DFT results

- L12 TiPd₃: DFT-PBEsol softest optical mode frequency at q = 0 (negative if unstable) 143.8 cm-1, mean linear thermal expansivity at 300 K 10.06 10⁻⁶/K, average Grüneisen parameter at 300 K 2.293, heat capacity at 300 K under constant pressure 97.48 J/(mol K), absolute entropy at 298.15 K 132.24 J/(mol K)
- CuPt-ordered InP₀.₅As₀.₅: DFT-PBEsol softest optical mode frequency at q = 0 (negative if unstable) 46.81 cm-1, mean linear thermal expansivity at 300 K 5.170 10⁻⁶/K, average Grüneisen parameter at 300 K 0.654, heat capacity at 300 K under constant pressure 46.60 J/(mol K), absolute entropy at 298.15 K 70.90 J/(mol K)
- BaGaGeH in P3m1, No. 156: DFT-PBEsol softest optical mode frequency at q = 0 (negative if unstable) 104.7 cm-1, mean linear thermal expansivity at 300 K 13.42 10⁻⁶/K, linear thermal expansion coefficient perpendicular to the c axis at 300 K 10.76 10⁻⁶/K, linear thermal expansivity along c at 300 K 18.74 10⁻⁶/K, average Grüneisen parameter at 300 K 1.206, heat capacity at 300 K under constant pressure 78.72 J/(mol K)
- antifluorite Rb₂Se in Fm3̄m, No. 225: DFT-PBEsol softest optical mode frequency at q = 0 (negative if unstable) 77.76 cm-1, mean linear thermal expansivity at 300 K 28.37 10⁻⁶/K, average Grüneisen parameter at 300 K 1.350, heat capacity at 300 K under constant pressure 76.47 J/(mol K), absolute entropy at 298.15 K 156.00 J/(mol K); vs experimental value: heat capacity 74.7 J/(mol K) (298.15 K)
- TiNi₂Al in Fm3̄m, No. 225: PET-OMAD-S (machine-learned potential) softest optical mode frequency at q = 0 (negative if unstable) 114.6 cm-1, mean linear thermal expansivity at 300 K 12.73 10⁻⁶/K, average Grüneisen parameter at 300 K 2.040, heat capacity at 300 K under constant pressure 93.56 J/(mol K), absolute entropy at 298.15 K 119.32 J/(mol K)
- TiS in P6₃/mmc, No. 194: DFT-PBEsol softest optical mode frequency at q = 0 (negative if unstable) 255.4 cm-1, mean linear thermal expansivity at 300 K 9.857 10⁻⁶/K, linear thermal expansion coefficient perpendicular to the c axis at 300 K 13.45 10⁻⁶/K, linear thermal expansivity along c at 300 K 2.679 10⁻⁶/K, average Grüneisen parameter at 300 K 1.761, heat capacity at 300 K under constant pressure 44.40 J/(mol K); vs experimental value: heat capacity 11.495 cal/(mol K) (298 K)
- ordered In₀.₅Sc₀.₅N in P3m1, No. 156: DFT-PBEsol softest optical mode frequency at q = 0 (negative if unstable) 121.2 cm-1, average high-frequency dielectric constant 6.930, mean linear thermal expansivity at 300 K 3.128 10⁻⁶/K, average Grüneisen parameter at 300 K 0.592, heat capacity at 300 K under constant pressure 38.42 J/(mol K), absolute entropy at 298.15 K 40.34 J/(mol K)
- AlCl₃ in R3̄c, No. 167: DFT-PBEsol softest optical mode frequency at q = 0 (negative if unstable) 116.8 cm-1, mean linear thermal expansivity at 300 K 18.85 10⁻⁶/K, linear thermal expansion coefficient perpendicular to the c axis at 300 K 20.28 10⁻⁶/K, linear thermal expansivity along c at 300 K 15.99 10⁻⁶/K, average Grüneisen parameter at 300 K 1.211, heat capacity at 300 K under constant pressure 92.20 J/(mol K); vs experimental value: AlCl3 (C2/m): heat capacity 92.638 J/(mol K) (298 K, from polynomial fit to data)
- MgZnTe2 in R3m: PET-OMAD-S (machine-learned potential) softest optical mode frequency at q = 0 (negative if unstable) 38.39 cm-1, mean linear thermal expansivity at 300 K 7.156 10⁻⁶/K, average Grüneisen parameter at 300 K 0.676, heat capacity at 300 K under constant pressure 95.40 J/(mol K), absolute entropy at 298.15 K 159.80 J/(mol K)
- Y₂ScAlN₄ in R3̄m, No. 166: DFT-PBEsol softest optical mode frequency at q = 0 (negative if unstable) 104.0 cm-1, mean linear thermal expansivity at 300 K 9.461 10⁻⁶/K, linear thermal expansion coefficient perpendicular to the c axis at 300 K 9.844 10⁻⁶/K, linear thermal expansivity along c at 300 K 8.695 10⁻⁶/K, average Grüneisen parameter at 300 K 2.007, heat capacity at 300 K under constant pressure 160.00 J/(mol K)
- CrSi2 in P6422: PET-OMAD-S (machine-learned potential) softest optical mode frequency at q = 0 (negative if unstable) 192.0 cm-1, mean linear thermal expansivity at 300 K 7.837 10⁻⁶/K, linear thermal expansion coefficient perpendicular to the c axis at 300 K 9.008 10⁻⁶/K, linear thermal expansivity along c at 300 K 5.495 10⁻⁶/K, average Grüneisen parameter at 300 K 1.620, heat capacity at 300 K under constant pressure 61.95 J/(mol K); vs experimental value: linear thermal expansion coefficient 13 10⁻⁶/K (hexagonal), linear thermal expansion coefficient 9.2 10⁻⁶/K (in the basal plane, 293 to 873 K), linear thermal expansion coefficient 7.51 10⁻⁶/K (along c, 295 to 800 K, powder X-ray diffraction), Grüneisen parameter 2 (295 K, approximate), heat capacity 63.6 J/(mol K) (298.15 K)
- LiGa₃ in Pm3̄m, No. 221: DFT-PBEsol softest optical mode frequency at q = 0 (negative if unstable) 97.19 cm-1, mean linear thermal expansivity at 300 K 29.09 10⁻⁶/K, average Grüneisen parameter at 300 K 1.920, heat capacity at 300 K under constant pressure 99.88 J/(mol K), absolute entropy at 298.15 K 150.04 J/(mol K)
- Ti in P6/mmm, at 3 GPa: DFT-PBEsol softest optical mode frequency at q = 0 (negative if unstable) 140.5 cm-1, mean linear thermal expansivity at 300 K 7.488 10⁻⁶/K, linear thermal expansion coefficient perpendicular to the c axis at 300 K 9.541 10⁻⁶/K, linear thermal expansivity along c at 300 K 3.381 10⁻⁶/K, average Grüneisen parameter at 300 K 1.181, heat capacity at 300 K under constant pressure 23.99 J/(mol K); vs experimental value: Ti (P6/mmm) at ambient pressure: linear thermal expansion coefficient 8.36 10⁻⁶/K (polycrystal, 300 K, X-ray diffraction), linear thermal expansion coefficient 8.44 10⁻⁶/K (polycrystal, in the basal plane, 300 K, X-ray diffraction), linear thermal expansion coefficient 8.25 10⁻⁶/K (polycrystal, along c, 300 K, X-ray diffraction); Ti (P63/mmc): Grüneisen parameter 1.09 (zero-pressure value); Ti (P63/mmc) at ambient pressure: heat capacity 25 J/(mol K) (at STP)
- NiCu₂Zn in P4/mmm, No. 123: PET-OMAD-S (machine-learned potential) softest optical mode frequency at q = 0 (negative if unstable) 167.2 cm-1, mean linear thermal expansivity at 300 K 14.43 10⁻⁶/K, average Grüneisen parameter at 300 K 2.011, heat capacity at 300 K under constant pressure 96.08 J/(mol K), absolute entropy at 298.15 K 123.36 J/(mol K)
- ordered Ga₀.₂₅Al₀.₇₅As in P4̄m2, No. 115: DFT-PBEsol softest optical mode frequency at q = 0 (negative if unstable) 72.59 cm-1, mean linear thermal expansivity at 300 K 4.455 10⁻⁶/K, average Grüneisen parameter at 300 K 0.588, heat capacity at 300 K under constant pressure 44.86 J/(mol K), absolute entropy at 298.15 K 58.06 J/(mol K)
- dolomite-type SrB₂SnO₆: DFT-PBEsol softest optical mode frequency at q = 0 (negative if unstable) 117.0 cm-1, mean linear thermal expansivity at 300 K 4.034 10⁻⁶/K, average Grüneisen parameter at 300 K 0.570, heat capacity at 300 K under constant pressure 163.1 J/(mol K), absolute entropy at 298.15 K 170.8 J/(mol K)
- TaMo₂ in I4/mmm, No. 139: DFT-PBEsol softest optical mode frequency at q = 0 (negative if unstable) 168.2 cm-1, mean linear thermal expansivity at 300 K 4.842 10⁻⁶/K, linear thermal expansion coefficient perpendicular to the c axis at 300 K 4.758 10⁻⁶/K, linear thermal expansivity along c at 300 K 5.008 10⁻⁶/K, average Grüneisen parameter at 300 K 1.548, heat capacity at 300 K under constant pressure 71.13 J/(mol K)
- ZrSiO4 in I41/amd, at 10 GPa: DFT-PBEsol softest optical mode frequency at q = 0 (negative if unstable) 82.78 cm-1, mean linear thermal expansivity at 300 K 1.410 10⁻⁶/K, average Grüneisen parameter at 300 K 0.433, heat capacity at 300 K under constant pressure 98.58 J/(mol K), absolute entropy at 298.15 K 84.00 J/(mol K); vs experimental value: ZrSiO4 (zircon, I41/amd) at ambient pressure: linear thermal expansion coefficient 4 10⁻⁶/K (ceramic, mean), Grüneisen parameter 1.071 (298 K), heat capacity 98.46 J/(mol K) (298 K), standard entropy 84 J/(mol K) (298 K)
- BAl₃As₄ in R3m, No. 160: PET-OMAD-S (machine-learned potential) softest optical mode frequency at q = 0 (negative if unstable) 53.54 cm-1, mean linear thermal expansivity at 300 K 4.432 10⁻⁶/K, linear thermal expansion coefficient perpendicular to the c axis at 300 K 5.862 10⁻⁶/K, linear thermal expansivity along c at 300 K 1.573 10⁻⁶/K, average Grüneisen parameter at 300 K 0.587, heat capacity at 300 K under constant pressure 172.08 J/(mol K)
- matlockite (PbFCl) in P4/nmm: PET-OMAD-S (machine-learned potential) softest optical mode frequency at q = 0 (negative if unstable) 45.31 cm-1, mean linear thermal expansivity at 300 K 31.68 10⁻⁶/K, linear thermal expansion coefficient perpendicular to the c axis at 300 K 33.50 10⁻⁶/K, linear thermal expansivity along c at 300 K 28.04 10⁻⁶/K, average Grüneisen parameter at 300 K 2.554, heat capacity at 300 K under constant pressure 76.86 J/(mol K)
- CaCu2Si2 in I4/mmm: PET-OMAD-S (machine-learned potential) softest optical mode frequency at q = 0 (negative if unstable) 120.6 cm-1, mean linear thermal expansivity at 300 K 14.41 10⁻⁶/K, average Grüneisen parameter at 300 K 1.736, heat capacity at 300 K under constant pressure 115.15 J/(mol K), absolute entropy at 298.15 K 139.55 J/(mol K)
- RhAl in P6₃/mmc, No. 194: PET-OMAD-S (machine-learned potential) softest optical mode frequency at q = 0 (negative if unstable) 98.14 cm-1, mean linear thermal expansivity at 300 K 9.686 10⁻⁶/K, linear thermal expansion coefficient perpendicular to the c axis at 300 K 11.81 10⁻⁶/K, linear thermal expansivity along c at 300 K 5.434 10⁻⁶/K, average Grüneisen parameter at 300 K 1.766, heat capacity at 300 K under constant pressure 45.86 J/(mol K)
- scheelite-type BaWO₄ in I4₁/a, No. 88: PET-OMAD-S (machine-learned potential) softest optical mode frequency at q = 0 (negative if unstable) 58.48 cm-1, mean linear thermal expansivity at 300 K 12.20 10⁻⁶/K, average Grüneisen parameter at 300 K 1.111, heat capacity at 300 K under constant pressure 118.68 J/(mol K), absolute entropy at 298.15 K 158.16 J/(mol K); vs experimental value: linear thermal expansion coefficient 23 10⁻⁶/K (tetragonal, along c), heat capacity 133.8 J/(mol K) (298 K), standard entropy 154.1 J/(mol K) (298 K)
- CaSe in P6₃/mmc, No. 194: PET-OMAD-S (machine-learned potential) softest optical mode frequency at q = 0 (negative if unstable) 82.83 cm-1, mean linear thermal expansivity at 300 K 12.95 10⁻⁶/K, linear thermal expansion coefficient perpendicular to the c axis at 300 K 12.52 10⁻⁶/K, linear thermal expansivity along c at 300 K 13.80 10⁻⁶/K, average Grüneisen parameter at 300 K 1.174, heat capacity at 300 K under constant pressure 48.20 J/(mol K); vs experimental value: CaSe (Fm-3m): heat capacity 11.5 cal/(mol K) (298.15 K)
- α-quartz BeF₂ in P3₁21, No. 152: DFT-PBEsol softest optical mode frequency at q = 0 (negative if unstable) 87.06 cm-1, linear thermal expansion coefficient perpendicular to the c axis at 300 K 30.46 10⁻⁶/K, average Grüneisen parameter at 300 K 0.670, heat capacity at 300 K under constant pressure 51.45 J/(mol K), absolute entropy at 298.15 K 54.33 J/(mol K); vs experimental value: heat capacity 51.81 J/(mol K) (298.15 K, evaluated compilation), standard entropy 53.4 J/(mol K) (298.15 K, evaluated compilation); BeF2 (amorphous): linear thermal expansion coefficient 6.8 10⁻⁶/K (300 to 500 K, glass, below Tg)
- α-GeTe, under an applied pressure of 3 GPa: PET-OMAD-S (machine-learned potential) softest optical mode frequency at q = 0 (negative if unstable) 38.84 cm-1, mean linear thermal expansivity at 300 K 12.55 10⁻⁶/K, linear thermal expansion coefficient perpendicular to the c axis at 300 K 23.05 10⁻⁶/K, linear thermal expansivity along c at 300 K -8.466 10⁻⁶/K, average Grüneisen parameter at 300 K 1.198, heat capacity at 300 K under constant pressure 49.30 J/(mol K); vs experimental value: GeTe (R3m) at ambient pressure: linear thermal expansion coefficient 23 10⁻⁶/K (298 K), heat capacity 52 J/(mol K)
- Na2Te in Fm-3m: PET-OMAD-S (machine-learned potential) softest optical mode frequency at q = 0 (negative if unstable) 133.5 cm-1, mean linear thermal expansivity at 300 K 35.31 10⁻⁶/K, average Grüneisen parameter at 300 K 1.583, heat capacity at 300 K under constant pressure 76.38 J/(mol K), absolute entropy at 298.15 K 127.86 J/(mol K); vs experimental value: heat capacity 77.3 J/(mol K) (C1 type, 298.15 K)
- Pb₃CdSe₄ in R3̄m, No. 166: DFT-PBEsol softest optical mode frequency at q = 0 (negative if unstable) 41.15 cm-1, mean linear thermal expansivity at 300 K 18.69 10⁻⁶/K, average Grüneisen parameter at 300 K 2.138, heat capacity at 300 K under constant pressure 203.28 J/(mol K), absolute entropy at 298.15 K 392.88 J/(mol K)
- HfNiGe in F-43m: PET-OMAD-S (machine-learned potential) softest optical mode frequency at q = 0 (negative if unstable) 193.3 cm-1, mean linear thermal expansivity at 300 K 7.775 10⁻⁶/K, average Grüneisen parameter at 300 K 1.428, heat capacity at 300 K under constant pressure 70.77 J/(mol K), absolute entropy at 298.15 K 94.68 J/(mol K)
- monoclinic LaNbO₄: PET-OMAD-S (machine-learned potential) softest optical mode frequency at q = 0 (negative if unstable) 82.52 cm-1, mean linear thermal expansivity at 300 K 6.995 10⁻⁶/K, average Grüneisen parameter at 300 K 1.020, heat capacity at 300 K under constant pressure 120.90 J/(mol K), absolute entropy at 298.15 K 137.58 J/(mol K); vs experimental value: linear thermal expansion coefficient 16 10⁻⁶/K (polycrystal, 100% dense, 323 to 773 K, dilatometry)
- ZrTaC₂ in P4/mmm, No. 123: PET-OMAD-S (machine-learned potential) softest optical mode frequency at q = 0 (negative if unstable) 188.1 cm-1, mean linear thermal expansivity at 300 K 5.871 10⁻⁶/K, linear thermal expansion coefficient perpendicular to the c axis at 300 K 5.996 10⁻⁶/K, linear thermal expansivity along c at 300 K 5.621 10⁻⁶/K, average Grüneisen parameter at 300 K 1.757, heat capacity at 300 K under constant pressure 74.60 J/(mol K)
- hcp Re in P63/mmc: PET-OMAD-S (machine-learned potential) softest optical mode frequency at q = 0 (negative if unstable) 113.8 cm-1, mean linear thermal expansivity at 300 K 6.855 10⁻⁶/K, linear thermal expansion coefficient perpendicular to the c axis at 300 K 4.381 10⁻⁶/K, linear thermal expansivity along c at 300 K 11.80 10⁻⁶/K, average Grüneisen parameter at 300 K 2.477, heat capacity at 300 K under constant pressure 24.47 J/(mol K); vs experimental value: linear thermal expansion coefficient 6.8 10⁻⁶/K (hcp), linear thermal expansion coefficient 7 10⁻⁶/K (in the basal plane, 293 to 1200 K), linear thermal expansion coefficient 6.25 10⁻⁶/K (along c, 293 to 1200 K), Grüneisen parameter 2.44, heat capacity 25.6 J/(mol K) (293 K)